Calculated properties

| compound | space group | case | observed | method | result |
|---|---|---|---|---|---|
| Hg2MgTe3 | No. 36 | - | - | r2SCAN+rVV10 and r2SCAN | wavenumber of the most intense Raman band 98 cm⁻¹; area % of the strongest Raman peak 30; Raman efficiency of the strongest peak 730 ×10⁻⁹ per cm per sr; sum of the scattering efficiencies of all Raman lines 2400 ×10⁻⁹ per cm per sr; average ion-clamped dielectric constant 8.76 |
| vertical CH/PtSe2 heterostructure of monolayers | - | - | - | r2SCAN+rVV10 | adhesion energy 14.0 meV/Å^2; interlayer distance 2.79 Å; interfacial dipole -0.145 eV |
| F5SrZn | No. 15 | - | - | r2SCAN meta-GGA | electron occupation of the 3d subshell per zinc atom 9.6; VBM-referenced center of mass of the occupied Zn 3d partial DOS -4.78 eV; electron occupation of the 2p subshell per fluorine atom 5.7; VBM-referenced center of mass of the occupied F 2p partial DOS -1.77 eV |
| AgCuGeHgS4 | No. 82 | p-type carriers | - | HSE06 with spin–orbit coupling | thermopower at 300 K for a doping level of 1e+18 cm⁻³ 582 uV/K; thermopower at 300 K for a doping level of 1e+19 cm⁻³ 386 uV/K; thermopower at 300 K for a doping level of 1e+20 cm⁻³ 207 uV/K; thermopower at 300 K for a doping level of 1e+21 cm⁻³ 70 uV/K |
| CuBr2 (copper(II) bromide) | No. 12 | - | volume 25.58 Å³/atom (293 K, diffraction) | r2SCAN+U+rVV10 | cell volume per atom 25.0 A^3/atom |
| Ga2O7Ti2 | No. 14 | mobile electrons | - | HSE06 with spin–orbit coupling | thermopower at 300 K for a doping level of 1e+18 cm⁻³ -723 uV/K; thermopower at 300 K for a doping level of 1e+19 cm⁻³ -525 uV/K; thermopower at 300 K for a doping level of 1e+20 cm⁻³ -328 uV/K; thermopower at 300 K for a doping level of 1e+21 cm⁻³ -141 uV/K |
| NiO8P2Pb2 | No. 14 | - | - | r2SCAN+U | net magnetization 0.00 μB per atom |
| C3Cl5Y6 | No. 12 | - | - | r2SCAN meta-GGA | Y 4d contribution to N(EF) in states per eV per Y atom 0.34; C 2p contribution to N(EF) in states per eV per C atom 0.034; Cl 3p contribution to N(EF) in states per eV per Cl atom 0.014 |
| NbSeCl | R3m | - | - | r2SCAN+rVV10 | mh* (ab plane) 1.2 m0; mh* along c 1.1 m0 |
| AlNiO6Y2 | No. 14 | - | - | r2SCAN+U | depth of the opposite-spin VBM below the overall VBM 0.45 eV; CBM offset between the two spin channels 1.65 eV |
| BaBiPtSb | No. 63 | - | - | r2SCAN+rVV10 | elastic constant C11 88.9 GPa; elastic constant C12 38.6 GPa; elastic constant C13 45.2 GPa; elastic constant C22 106 GPa; elastic constant C23 53.5 GPa; elastic constant C33 96.2 GPa |
| Sn3Ti5 | No. 193 | for T = 300 K | - | r2SCAN meta-GGA | upper cut-off frequency enclosing 50% of the integrated spectral thermal conductivity κ(ω) 68 cm⁻¹; upper cut-off frequency enclosing 90% of the integrated spectral thermal conductivity κ(ω) 178 cm⁻¹ |
| Ge3La10Sb3 | No. 189 | - | - | r2SCAN meta-GGA | Sb quadrupolar coupling magnitude 84.3 MHz; highest ν_NQR(Sb) 24.8 MHz |
| AsAuTe | No. 62 | (010) face, 9.0 Å thick film | - | GGA-PBEsol | VBM depth below vacuum 4.77 eV |
| Cs2Pb(SO4)2 | R-3m | - | - | r2SCAN meta-GGA | hull distance 11 meV per atom; crystal binding energy relative to isolated atoms 4.35 eV per atom; mass density 5.05 g/cm³; formation energy with SOC -1.793 eV per atom |
| 5H-AlCaSi | - | - | - | r2SCAN meta-GGA | avg. Bader vol. (Ca) 14.7 Å3; avg. Bader vol. (Al) 13.9 Å3; avg. Bader vol. (Si) 38.1 Å3 |
| NbWSeS3 | Pm | - | - | r2SCAN+rVV10 | modulus of rigidity (G) 35.4 GPa; Young's modulus of elasticity 87.4 GPa; Poisson's ratio σ 0.23; mass density 6.44 g/cm³; bulk modulus 40.6 GPa; elastic anisotropy index Aᵁ 5.5 |
| Cl2Eu3O6Se2 | No. 5 | - | - | r2SCAN meta-GGA | effective electron mass at 9° to the ab-plane normal 1.3 m0; effective mass mn* for electrons 9° away from the a axis 1.5 m0; electron effective mass me* along the b direction 2.0 m0 |
| chalcopyrite AgGaS2 | I-42d | - | - | r2SCAN with spin–orbit coupling | Sa (undoped, 900 K) -675 uV/K; c-axis Seebeck coefficient αc (undoped, T = 900 K) -718 uV/K |
| AlRhZr | No. 62 | - | - | r2SCAN meta-GGA | D(EF) 0.52 per eV per atom |
| FeNiPt4 | No. 65 | - | - | r2SCAN meta-GGA | K0 243 GPa |
| ordered Sn0.5Ge0.5Te | No. 8 | - | - | r2SCAN meta-GGA | K0 28 GPa |
| h-lutetium manganite | No. 185 | - | a = 6.046, c = 11.394 Å (hexagonal YMnO3 type) | revPBE | a-axis length 6.105 Å; lattice parameter c 11.524 Å |
| YMg5 | P4/mmm | - | - | r2SCAN meta-GGA | width of the magnon spectrum 462 meV |